Calculated properties

Within PBEsol, monoclinic PdCoNiAuIn6 (Pm) ((001) plane strained biaxially by -1.5%) (remark: doubtful) is found to have an E_strained − E_unstrained of 4.925 meV/atom.
Within r2SCAN+rVV10, monoclinic Y6BiP2Se3 (C2/m) is found to have a C_abs/V of a small sphere in water (400–700 nm) of 12 μm²/μm³ and a C_abs/V of a small sphere in water (700–1350 nm) of 18 μm²/μm³.
monoclinic ZnIn2Cl4 (P21/m) was studied in r2SCAN+rVV10, where its ΔH_f equals -1.18 eV per atom.
Within r²SCAN, orthorhombic TiVMn (Imma) is found to have an atomic volume of 14.4 Å3/atom.
Within r2SCAN+U, monoclinic MnInTeO6 (Pc) is found to have an average manganese spin moment with its induced spin polarisation included of 4 Bohr magnetons.
Within PBEsol, the neutral Pb vacancy in a sheet of BaPbI (24-atom supercell) (remark: doubtful) is found to have a net spin magnetic moment per cell of 0.500 Bohr magnetons and a largest atomic spin magnetic moment of 0.028 Bohr magnetons.
Within r²SCAN, orthorhombic Sc2Pt4Si3 (Cmce) is found to have an imaginary dielectric function ε_2 (interband only) at 0.5 eV of 68, an imaginary dielectric function ε_2 (interband only) at 0.75 eV of 31, an imaginary dielectric function ε_2 (interband only) at 1 eV of 27, an imaginary dielectric function ε_2 (interband only) at 1.25 eV of 29, an imaginary dielectric function ε_2 (interband only) at 1.5 eV of 25 and an imaginary dielectric function ε_2 (interband only) at 2 eV of 16.
Within r²SCAN, orthorhombic Hf5Ir6Zn (Immm) is found to have a D(E_F) with spin-orbit interaction of 0.41 per eV per atom and a cohesion energy calculated with SO coupling of 6.74 eV per atom.
Within r2SCAN+rVV10, a ZrSiTe contact to single-layer WSi2N4 is found to have an unrelaxed work of separation W_sep of 0.283 J m-2, a sheet-to-surface distance of 3.559 angstrom, a work function Φ of the contact of 4.864 eV and a vacuum level shift on adding the 2D layer of -0.139 eV.
tetragonal ordered MgSe0.5Te0.5 (P4/mmm) was studied in PBEsol, where its isotropic shear modulus μ (Hill approximation) equals 37.10 GPa, its Hill-averaged Young's modulus equals 91.17 GPa, its second-order elastic constant C11 equals 105.4 GPa, its second-order elastic constant C12 equals 33.59 GPa and its second-order elastic constant C13 equals 28.47 GPa.
Within r2SCAN with HSE06 band edges, the O vacancy in brannerite-type CdV2O6 (C2/m) (Wyckoff position 4i (0.33, 0, 0.87), at the chemical potential limit that most favours the defect) (remark: further charges may be stable) is found to have a formation energy at the VBM for charge state +2 of -3.49 eV and a formation energy at the VBM for charge state +1 of -1.28 eV.
Within OFR2, hexagonal VCo3 (P63/mmc) is found to have a lattice constant a of 4.914 angstrom and a lattice constant c of 11.979 angstrom. In the lab, it shows a = 5.032, c = 12.27 Å (diffraction).
Within r²SCAN, monoclinic LiAl4O5(OH)3 (Cm) is found to have a high-frequency dielectric constant ε_∞ of 2.85, a frequency of the lowest-lying optic mode at the zone centre of 47 cm-1, a maximum phonon frequency ω_max at Γ (with NAC) of 2775 cm-1 and an average frequency of the IR-active modes of 414 cm-1.
Within r²SCAN, monoclinic Na3Sc(BO3)2 (P21/c) (300 K) is found to have a median phonon group velocity (heat-carrying modes, κ_max direction) of 2.6 km/s.
Within PBEsol, Hf6Nb2VIn3 (Cmmm) is found to have a theoretical density of 11.46 g/cc, a mean nearest-neighbor separation of 2.906 angstrom, a lattice constant a of 4.884 angstrom, a b of 14.65 angstrom, a lattice constant c of 6.694 angstrom and an average distance from the V site to its 8 nearest neighbors of 2.871 angstrom.
Within r²SCAN, rhombohedral Sc4Pd3 (R-3m) is found to have a bandwidth of hyperbolic dispersion of 0.00 eV and a mean ε2 over 800–2500 nm (interband only, no Drude term) of 38.
Within r²SCAN, monoclinic CuZn2AsO6 (C2/c) is found to have a total magnetic moment per atom of 0.00 μB/atom.
Cr3SBr4Cl3 (P3m1) was studied in r2SCAN+U+rVV10, where its convex hull distance ΔE_hull equals 30 meV/atom and its theoretical density equals 3.96 g/cc.
Within PBEsol, a (0001)-oriented slab of MgAg3Zn3 (roughly 9 angstroms thick, using the ordered phase's crystallographic axes, outermost silver atoms replaced by gold) is found to have a mean nearest-neighbor separation of 2.678 angstrom, a thickness between the outermost atoms of 7.149 angstrom and a nearest-neighbour distance from a substitution site to the rest of the slab of 2.644 angstrom.
Within r²SCAN, tetragonal CaMnRuGe2 (I-4m2) is found to have a bulk modulus B of 96 GPa.
Within r²SCAN, YAlSi (I41md) is found to have an yttrium 4d occupation number per atom of 2.3, an Y 4d-band center vs. E_F (occupied states) of -2.52 eV, an aluminum 3p occupation number per atom of 2.2, an Al 3p-band center vs. E_F (occupied states) of -4.05 eV, a silicon 3p occupation number per atom of 3.1 and a Si 3p-band center vs. E_F (occupied states) of -3.71 eV.
monoclinic Na3YbF7 (Cm) was studied in r²SCAN, where its intraband plasma frequency equals 0.25 eV, its v_F,rms equals 0.57 ×10⁵ m/s, its bulk resistivity × electron mean free path equals 458 ×10⁻¹⁶ Ω m², its minimum plasma energy ħω_p equals 0.17 eV, its maximum plasma energy ħω_p equals 0.33 eV and its product of bulk resistivity and mean free path (ρ_0λ) along the optimal axis equals 291 ×10⁻¹⁶ Ω m².
SiO2(110) [I-42d] grown on hexagonal CuI(11-20) was studied in r2SCAN+rVV10, where its shortest interatomic distance across the interface equals 1.98 angstrom.
Within r2SCAN+rVV10, rhombohedral Tl2BiInCl6 (R3) is found to have a theoretical direct gap E_g,dir with spin-orbit coupling included of 1.69 eV.
Within HSE06, trigonal ordered CdTe0.8Se0.2 (P3m1) is found to have a theoretical smallest valence-to-conduction band separation at the same k-point of 1.17 eV, a theoretical E_g^SOC of 0.87 eV and a theoretical direct gap E_g,dir with spin-orbit coupling included of 0.87 eV. Experiment gives CdTe0.8Se0.2 (alloy, F-43m) a band gap of 1.43 eV (photoluminescence).
triclinic CdSb2H4F16 (P-1) was studied in r2SCAN+rVV10, where its electron effective mass m_n* (density of states) equals 0.76 m₀, its effective density of states at the conduction band edge at room temperature equals 1.7e+19 cm^-3, its spacing of the two lowest CBs equals 1.10 eV, its effective hole mass equals 8.3 m₀, its valence band DOS mass equals 9.1 m₀ and its effective valence band density of states (300 K) equals 6.9e+20 cm^-3.
rhombohedral Ca2Pd5Zn12 (R-3m) was studied in r²SCAN, where its maximum ρλ over the transport axes equals 17.8 ×10⁻¹⁶ Ω m².
Within r²SCAN, hexagonal Ti5VGa3 (P63/mcm) is found to have a titanium 3d density of states at the Fermi energy per eV per titanium atom of 0.89, a vanadium 3d density of states at the Fermi energy per eV per vanadium atom of 0.78, a gallium 4s density of states at the Fermi energy per eV per gallium atom of 0.012 and a gallium 4p density of states at the Fermi energy per eV per gallium atom of 0.10.
Within r²SCAN, BaCo4B4 (P42/n) is found to have a stiffness coefficient c11 of 275 GPa, a stiffness coefficient c12 of 116 GPa, a stiffness coefficient c13 of 109 GPa, a stiffness coefficient c33 of 427 GPa, a stiffness coefficient c44 of 100 GPa and a stiffness coefficient c66 of 78.6 GPa.
Pm-3m ScPd3(100) on F-43m TmNiSb(100) was studied in r2SCAN+rVV10, where its shortest interatomic distance across the interface equals 2.46 angstrom and its interface dipole Δ equals 1.01 eV.
Within r2SCAN+rVV10, orthorhombic PbO (Pmc21) is found to have a ΔH_f of -1.25 eV per atom. In the lab, PbO (red tetragonal, P4/nmm) shows a formation enthalpy of -219.1 kJ/mol.
A two-dimensional crystal of orthorhombic AuInTe2 (Pccm) (4 monolayers) was studied in HISS, where its theoretical E_g equals 1.74 eV.